Calculated properties

According to HSE06, SnZr3STe7 (P3m1) (remark: doubtful: it includes the strain energy of another functional's geometry) has a ΔEf of -0.90 eV per atom.
According to r²SCAN+U+rVV10, Fe(CO3)(O2) (P1) has a total magnetic moment per atom of 0.00 μB per atom.
According to HSE06, BaPt2As (I-42d) (-3% uniaxial strain along [110], other dimensions held) (remark: doubtful) has an E_strain of 6.355 meV atom⁻¹.
At the r2SCAN level, Sc3NiRh2Ga3 (P-62m) shows a G of 31.7 GPa, a tensile modulus of 87.8 GPa, a Poisson's ratio (μ) of 0.39, a mass density of 6.94 g/cm^3, a bulk modulus B of 128 GPa and an elastic anisotropy index Aᵁ of 2.3.
At the HISS level, Co3Ni3Cu (Cm) (on the lattice of Co3Pt3Cu) shows a DOS within ~0.2 eV of EF of 0.310 states/eV per atom, a spin polarisation in the vicinity of the Fermi level of -30.93 % and a maximum site-projected spin moment of 2.433 Bohr magnetons.
According to r2SCAN, delta-NiIn (Pm-3m) has a ΔEf of -0.12 eV per atom. Experimentally, NiIn (P6/mmm) has a formation enthalpy of -47.35 kJ/mol (298.15 K, experimental value quoted from Schmid).
At the r²SCAN+rVV10 level, HgCd3S4 (Pmn21) shows an energy separation ΔE to the next valence band of 0.00 eV.
At the r2SCAN level, the neutral hafnium vacancy in SrHfB2C2 (P-3m1) (24-atom cell) shows a DOS within ~0.4 eV of EF of 0.181 states/eV per atom.
At the r2SCAN level, Ca2Ni4Ge3As (P4mm) shows a partial DOS of Ca 3d states at EF per eV and Ca atom of 0.35, a partial DOS of Ni 3d states at EF per eV and Ni atom of 0.75, a partial DOS of Ge 4s states at EF per eV and Ge atom of 0.045, a partial DOS of Ge 4p states at EF per eV and Ge atom of 0.40, a partial DOS of As 4s states at EF per eV and As atom of 0.036 and a partial DOS of As 4p states at EF per eV and As atom of 0.40.
According to r2SCAN, Sc3Co2In (P4/mmm) has a μ0M of 0.14 T and a spin polarization ratio at the Fermi level of 36 %.
According to r2SCAN, the Ta2Co2AlSb(110) surface (I-42d) (10.2 Å film) has a surface electron affinity (EA) of 4.31 eV.
According to r²SCAN+rVV10, Tl2Ga4O9 (P63/mcm) has a total magnetic moment per atom of 0.00 μB per atom.
At the r2SCAN level, HfPd9Te2 (P4/mmm) shows a dNN(Hf–Pd) of 2.78 Å, a closest Pd–Pd contact distance of 2.78 Å and a dNN(Pd–Te) of 2.82 Å.
According to r2SCAN, Hf2CoZn (P4/mmm) has an unsigned on-site spin magnetic moment (Co, w/ SOC) of 1.55 Bohr magnetons.
According to r²SCAN+rVV10, C14H11DyN2O11 (P-1) (remark: 4f levels left out) has a dE_g/dP of -50.5 meV/GPa, a calculated band gap volume deformation potential of 1.18 eV, a calculated dE_g^dir/d ln V of 0.75 eV and a bulk modulus B of 23.4 GPa.
According to r2SCAN, lithium pyrophosphate (P-1) has an elastic constant C44 of 33.0 GPa, an elastic constant C55 of 45.4 GPa, an elastic constant C66 of 27.2 GPa, an elastic constant C14 of -11.6 GPa, an elastic constant C15 of 0.4 GPa and an elastic constant C16 of 2.8 GPa.
According to r2SCAN, Ba3GeO5 (P-43m) has a wavenumber of the most intense infrared band of 695 cm⁻¹, an IIR of the strongest band of 1879 km/mol, a total infrared intensity of 5440 km/mol and a highest polar longitudinal optical phonon frequency of 742 cm⁻¹.
At the r2SCAN level, chalcopyrite MgSiN2 (I-42d) shows a highest polar longitudinal optical phonon frequency of 1014 cm⁻¹.
According to HSE06, KSrLaBr6 (P-31c) has a calculated energy band gap of 5.58 eV.
At the r²SCAN+rVV10 level, CsGaS2-mC16 (C2/c) shows an electron effective mass of 0.81 m_e.
At the r2SCAN level, RbAg3SeS (C2/m) shows a ΔEf of -0.52 eV per atom.
According to r2SCAN, MgCu2Au8 (C2/m) has a size of the Cu NMR quadrupolar coupling CQ of 3.90 MHz and a Cu NQR frequency ν_NQR (highest line) of 1.95 MHz.
At the r2SCAN level, Sc2ZnGa2 (C2/m) shows a number of 4p electrons per gallium atom in filled states of 2.9 and a band center ε_4p − EF of occupied Ga states of -2.53 eV.
At the vdW-DF-cx level, Sc4CoCu3 (P4/mmm) shows a total magnetic moment per atom of 0.03 μB per atom.